{"formula": "CoBi3", "sg": "P2_1/c", "xc": "r2SCAN+rVV10", "V/N [Å³ per atom]": 26.1}
{"formula": "rhodochrosite (MnCO3)", "sg": "R-3c", "xc": "MACE-MPA-0 (machine-learned potential)", "V/N [Å³ per atom]": 11.0, "experimental value": "volume = 10.28 Å³/atom (diffraction)"}
{"formula": "YRh3P2", "sg": "C2/m", "xc": "DFT-r2SCAN", "V/N [Å³ per atom]": 15.4}
{"formula": "Na4(BrO3)(ClO3)3", "sg": "R3", "xc": "DFT-r2SCAN", "V/N [Å³ per atom]": 14.2}
{"formula": "Ba28In11", "sg": "Imm2", "xc": "DFT-r2SCAN", "V/N [Å³ per atom]": 47.2}
{"formula": "Ge3TeSe2", "sg": "P3m1", "xc": "r2SCAN+rVV10", "V/N [Å³ per atom]": 24.2}
{"formula": "2H-NbS2", "case": "relaxed from the trigonal prismatic 2H phase", "xc": "rVV10", "V/N [Å³ per atom]": 20.2}
{"formula": "Ru3AuAl4", "sg": "Pmmm", "xc": "r2SCAN+SOC", "V/N [Å³ per atom]": 13.7}
{"formula": "NbSn3SSe7", "sg": "P3m1", "xc": "DFT (LDA)", "V/N [Å³ per atom]": 23.2}
{"formula": "SrMoO4", "sg": "Cmcm", "xc": "DFT-r2SCAN", "V/N [Å³ per atom]": 16.6, "experimental value": "SrMoO4 (I41/a): volume = 14.59 Å³/atom (diffraction)"}
{"formula": "SrPtZnGa2", "sg": "I-4m2", "xc": "DFT-r2SCAN", "V/N [Å³ per atom]": 20.0}
{"formula": "MgCd2WO6", "sg": "P2_1/c", "xc": "DFT-r2SCAN", "V/N [Å³ per atom]": 11.4}